tetragonal Ti3Ge in #82; r²SCAN; volume 17 Å³/atom
orthorhombic CdPtSn2O6 in #65, -0.75% uniaxial strain along [001]; GGA-PBEsol; volume 13 Å³/atom
trigonal ordered Ti0.5Hf0.5Mn2 in #164; GGA-PBEsol; volume 13 Å³/atom
orthorhombic BaGdAuTe3 in #63; r²SCAN+rVV10; volume 32 Å³/atom
low-temperature GeS2 in #43; revPBE (remark: it relaxed far from the starting structure); volume 32 Å³/atom [observed: volume = 24.82 Å³/atom (diffraction)]
orthorhombic Cu2MgSiSe3S in #31, no spin; r²SCAN+rVV10; volume 21 Å³/atom
cubic BaHfIrAl in #216; HSE06; volume 20 Å³/atom
monoclinic Sc3Ti3N5 in #11; r²SCAN; volume 11 Å³/atom
Sc16CdGe11 in P-4; r²SCAN; volume 20 Å³/atom
monoclinic Sr2OsO6 in #14; r²SCAN; volume 15 Å³/atom
Be2Si2P3Sb in C2; MACE-MPA-0 (machine-learned potential); volume 19 Å³/atom
monoclinic Cd31SnSe24S8 in #8; HSEsol; volume 27 Å³/atom
tetragonal RuCoNiAl3 in #99; r²SCAN; volume 12 Å³/atom
tetragonal ScCu2 in #139; GGA-PBEsol; volume 15 Å³/atom
Ti6Y2N in P-3m1, at 3 GPa; CHGNet 0.3.0 (machine-learned potential); volume 18 Å³/atom
monoclinic V2Cr4Zn3C3 in #15; r²SCAN; volume 12 Å³/atom
tetragonal Ti4Pd4Au3 in #139; PET-OMat-S (machine-learned potential); volume 16 Å³/atom
trigonal Co2AlGe2 in #164; HSE06; volume 13 Å³/atom
tetragonal Ca2Pt4GeSb3 in #115; r²SCAN; volume 22 Å³/atom
Sc2MgPd3 in P-3m1; r²SCAN; volume 17 Å³/atom
trigonal Zr6CO2 in #162; r²SCAN; volume 16 Å³/atom
Sc2Ir5GaSi2 in P4/mbm; r²SCAN; volume 15 Å³/atom
tetragonal ordered Rb0.5Li0.5Br in #129; PET-MAD-S 1.6 (machine-learned potential); volume 31 Å³/atom [observed: Rb0.5Li0.5Br (Cmcm): volume = 31.56 Å³/atom (diffraction)]
beta-Co2As2O7 in #12; r²SCAN+U; volume 12 Å³/atom [observed: Co2As2O7 (P-1): volume = 11.81 Å³/atom (295 K, diffraction)]